Computed values

compound & symmetry & method & result & experiment \\
\hline
NiRuCuGe & F-43m & r2SCAN & distance to the convex hull 76 meV per atom; cohesion energy 4.78 eV per atom; DOS(E_F) 0.47 per eV per atom; bare Sommerfeld coefficient 4.40 mJ/(mol K²); mass density 10.02 g/cc & - \\
InCrSbO₆ & P4₂nm & r²SCAN+U & constant-volume heat capacity (Cv, 50 K) 18.0 J/(mol K); constant-volume heat capacity (Cv, 100 K) 59.4 J/(mol K); constant-volume heat capacity (Cv, 200 K) 127.8 J/(mol K); constant-volume heat capacity (Cv, 298 K) 166.5 J/(mol K); constant-volume heat capacity (Cv, 600 K) 206.1 J/(mol K); constant-volume heat capacity (Cv, 1000 K) 217.8 J/(mol K) & - \\
B20 PtAl & - & r2SCAN & dimensionless electron–phonon coupling (EPC) strength λ 0.15; share of the total EPC constant due to the three lowest-frequency phonon branches 27 %; SC transition temperature (Tc) 0.00 K; superconducting critical temperature T_c (anisotropic calculation) 0.00 K; electronic specific heat coefficient γ including electron-phonon enhancement 0.68 mJ/(K² mol of formula units); electronic density of states N(E_F) for both spin directions 0.13 per eV per atom & Sommerfeld coefficient 0.86 mJ/(mol K²) (roughly, at low temperatures, from the heat capacity, on a single crystal) \\
MgHgSi2As4 & I-4 & PBEsol & lowest optical phonon frequency at Γ (imaginary shown as negative) 40.73 1/cm; α_V/3 (300 K) 4.378 ppm/K; heat-capacity-weighted average of the mode Grüneisen parameters at 300 K 0.537; heat capacity C_p at 300 K 180.80 J/(mol K); third-law entropy at 298.15 K 263.92 J/(mol K) & - \\
SmMn₆Ge₆ & P6/mmm & r2SCAN & distance to the convex hull 65 meV per atom; DOS(E_F) 0.29 per eV per atom; bare Sommerfeld coefficient 9.0 mJ/(mol K²); mass density 7.92 g/cc; total magnetization excluding 4f moments 0.00 μB per formula unit & - \\
Ca₂RhIn₆ & P-3m1 & r2SCAN & distance to the convex hull 102 meV per atom; cohesion energy 3.11 eV per atom; DOS(E_F) 0.52 per eV per atom; bare Sommerfeld coefficient 10.98 mJ/(mol K²); mass density 6.58 g/cc & - \\
FeNi5Al6 & Cmmm & r2SCAN & distance to the convex hull 10 meV per atom; cohesion energy 4.73 eV per atom; DOS(E_F) 0.36 per eV per atom; bare Sommerfeld coefficient 10.1 mJ/(mol K²); mass density 6.00 g/cc & - \\
Ti2Pt & I4/mmm & PET-OMAD-S (machine-learned potential) & lowest optical phonon frequency at Γ (imaginary shown as negative) 152.4 1/cm; α_V/3 (300 K) 11.72 ppm/K; heat-capacity-weighted average of the mode Grüneisen parameters at 300 K 2.204; heat capacity C_p at 300 K 71.10 J/(mol K); third-law entropy at 298.15 K 98.70 J/(mol K) & - \\